Computed values

According to r2SCAN+U, F4 Sn1 V1 [No. 65] has a distance to the convex hull of 158 meV/atom, a ρ of 4.36 g/cm^3 and a ΔE_f with SOC of -2.569 eV atom⁻¹.
According to DFT (r2SCAN), calcite-type AlBO3 (temperature: 600 K) has a κ_lat (a axis) of 20 W/(m·K), a b-direction phonon thermal conductivity k_ph of 20 W/(m·K) and a lattice thermal conductivity along the c axis of 18 W/(m·K).
According to DFT (r2SCAN), titanium on the niobium site in Nb2GaC MAX phase (substitution level 1/16) has a DOS within ~0.4 eV of E_F of 0.384 states/eV per atom.
At the hybrid DFT (HSE06) level, Au1 Cs1 Hg1 Te2 [No. 67] shows a calculated minimum direct band gap of 1.846 eV.
At the DFT (r2SCAN) level, Ag1 Ca1 Ga1 [No. 44] shows an average volume of calcium atoms by Bader partitioning of 14.6 Å³, an average volume of silver atoms by Bader partitioning of 26.8 Å³ and an average volume of gallium atoms by Bader partitioning of 24.1 Å³.
At the revPBE level, K1 O3 Ta1 [No. 221] shows a G_iso of 119 GPa, an isotropic Young's modulus of 292 GPa, an orientation-averaged Poisson's ratio of 0.227, an elastic constant C11 of 391 GPa, an elastic constant C12 of 72.0 GPa and an elastic constant C13 of 72.0 GPa. When it is measured, the shear modulus is 124 GPa, the Young's modulus is 316 GPa, the Poisson's ratio is 0.27, the C11 is 393.6 GPa and the C12 is 102.7 GPa (cubic perovskite, single crystal, Brillouin scattering).
According to DFT (r2SCAN), Zr2Pd3PtSi4 [C222] has a ρ of 8.459 g/cm^3, an average nearest-neighbor distance ⟨d_NN⟩ of 2.482 Å, a unit-cell parameter a of 5.588 Å, a cell length b of 10.17 Å, a lattice parameter c of 5.588 Å and a mean nearest-neighbour (NN) distance of platinum for a coordination number of 4 of 2.430 Å.
According to vdW-DF-cx, Au1 Sb1 Sr1 [No. 187] has a DOS within ~0.2 eV of E_F of 0.197 states/eV per atom.
According to HSE06 + spin-orbit coupling, the Si1−xSnx (x = 0.09375)/Si1−xGex (x = 0.9375) heterojunction grown on Ge(001) has an E_c(second layer) - E_c(first layer) of 0.584 eV and a calculated band gap E_g of the second layer of 0.760 eV.
At the hybrid DFT (HSE06) level, Co2 Li1 O10 P3 [No. 11] shows a largest absolute integrated magnetization in any Co atomic sphere of 2.65 μB.
At the WC level, C2 Mo1 Zr2 [No. 187] shows a calculated E_gap of 0.00 eV.
According to DFT (r2SCAN), Au1 Pd4 Zn3 [No. 123] has a resistivity × MFP, worst axis of 16.1 ×10⁻¹⁶ Ω m².
At the DFT (LDA) level, Al2 Co2 Ti1 [No. 139] (pressure: 6 GPa) shows a volume per atom of 12.1 Å³/atom.
According to DFT (r2SCAN), ilmenite-type AgSbO3 has a highest polar LO phonon frequency of 652 cm-1.
At the HSE06 + spin-orbit coupling level, electrons in Ag2GeP2 [I-42d] shows a thermopower at 600 K for a doping level of 1e+18 cm⁻³ of -92 μV K⁻¹, a thermopower at 600 K for a doping level of 1e+19 cm⁻³ of -206 μV K⁻¹ and a thermopower at 600 K for a doping level of 1e+20 cm⁻³ of -69 μV K⁻¹.
According to DFT (r2SCAN), C4 Nb1 Zr3 [No. 65] has a Drude plasma energy ħΩ_p of 5.04 eV, a root-mean-square Fermi velocity of 7.59 ×10⁵ m/s, a ρλ of 14.8 ×10⁻¹⁶ Ω m², a minimum plasma frequency of 4.99 eV, a largest principal value of ω_p of 5.12 eV and a product of resistivity and electron mean free path along the most favourable axis of 14.4 ×10⁻¹⁶ Ω m².
According to r2SCAN+rVV10, Rb3K3Zn4Sn3Se13 [R3m] has a compression modulus of 12 GPa.
At the hybrid DFT (HSE06) level, Se4 V3 [No. 176] shows a calculated min. direct gap of 1.14 eV.
At the r2SCAN+rVV10 level, Ba2 Bi1 S5 Tl1 [No. 36] shows an energy separation between the two highest valence bands of 0.30 eV.
At the DFT (r2SCAN) level, Hf1 Rh3 Sc2 [No. 65] shows a per-atom electron population of the occupied Sc(3d) states of 1.7, a barycentre of the filled part of the Sc 3d band referenced to the Fermi energy of -2.90 eV, a per-atom electron population of the occupied Hf(5d) states of 2.9, a barycentre of the filled part of the Hf 5d band referenced to the Fermi energy of -3.39 eV, a per-atom electron population of the occupied Rh(4d) states of 8.4 and a barycentre of the filled part of the Rh 4d band referenced to the Fermi energy of -3.24 eV.
At the r2SCAN+rVV10 level, Y5Sb4Se [Immm] shows a Drude plasma energy ħΩ_p of 3.16 eV, a root-mean-square Fermi velocity of 7.05 ×10⁵ m/s, a ρλ of 35.7 ×10⁻¹⁶ Ω m², a minimum plasma frequency of 2.94 eV, a largest principal value of ω_p of 3.33 eV and a product of resistivity and electron mean free path along the most favourable axis of 32.9 ×10⁻¹⁶ Ω m².
At the DFT-PBEsol level, Sb2AsTe [C2/m] shows a calculated E_gap of 0.00 eV.
At the hybrid DFT (HSE06) level, a native boron interstitial in gamma-orthorhombic B (remark: further charges may be stable) shows a (+3/+1) thermodynamic transition level above the valence band edge of 0.38 eV, a (+3/+1) thermodynamic transition level below the conduction band edge of 1.84 eV, a (+1/0) thermodynamic transition level above the valence band edge of 2.17 eV and a donor ionization energy (+1/0) of 0.04 eV.
At the HSE06 + spin-orbit coupling level, free carriers (electrons) in B1 Na1 O8 S2 [No. 13] shows a thermopower at 600 K for a doping level of 1e+18 cm⁻³ of -514 μV K⁻¹, a thermopower at 600 K for a doping level of 1e+19 cm⁻³ of -318 μV K⁻¹ and a thermopower at 600 K for a doping level of 1e+20 cm⁻³ of -140 μV K⁻¹.
At the DFT (r2SCAN) level, Ca2CdZnS4 [I-42m] shows a magnetization M of 0.00 Bohr magnetons per atom.
At the r2SCAN+rVV10 level, In2 Mg1 Se4 [No. 111] shows an energy separation between the two highest valence bands of 0.00 eV.
At the DFT (r2SCAN) level, Au1 C2 In1 V4 [No. 187] shows an electric field gradient V_zz at In of -20.7 ×10²¹ V/m², an EFG asymmetry parameter η at the In site of 0.00, a size of the In NMR quadrupolar coupling C_Q of 386 MHz, a highest ν_NQR(In) of 64.3 MHz and an EFG asymmetry parameter η at the C site of 0.00.
At the DFT (r2SCAN) level, Al1 O4 Ta1 [No. 109] shows a centre of the most intense infrared absorption band of 340 cm-1, a maximum IR mode intensity of 1490 km/mol, a total integrated IR intensity of 7586 km/mol and a highest polar LO phonon frequency of 857 cm-1.
According to rVV10, ordered Sn2Se2.5S0.5 [No. 10] has a DOS within ~0.4 eV of E_F of 0.474 states/eV per atom, a highest zone-center phonon frequency of the computed cell of 191.2 cm-1 and a ΔH_mix relative to Sn2Se3 (R-3m) and Sn2S3 (R-3m) of -0.172 meV/atom.
According to DFT (r2SCAN), Ca4Ru6O19 [I23] has a compression modulus of 106 GPa.
At the DFT (r2SCAN) level, Mn4 P2 Y1 [No. 136] shows a largest atom-resolved magnetic moment of 3.00 μB, a saturation magnetization of 0.00 T, a spin polarization ratio at the Fermi energy (absolute value) of 0.00 % and a ferromagnetic stabilization energy relative to the lowest competing magnetic order of -181 meV per magnetic atom.
According to r2SCAN+rVV10, C20H18N4NiO6 [No. 2] has an average volume of nitrogen atoms by Bader partitioning of 11.8 Å³, an average volume of hydrogen atoms by Bader partitioning of 4.7 Å³, an average volume of nickel atoms by Bader partitioning of 8.9 Å³, an average volume of carbon atoms by Bader partitioning of 9.7 Å³ and an average volume of oxygen atoms by Bader partitioning of 16.2 Å³.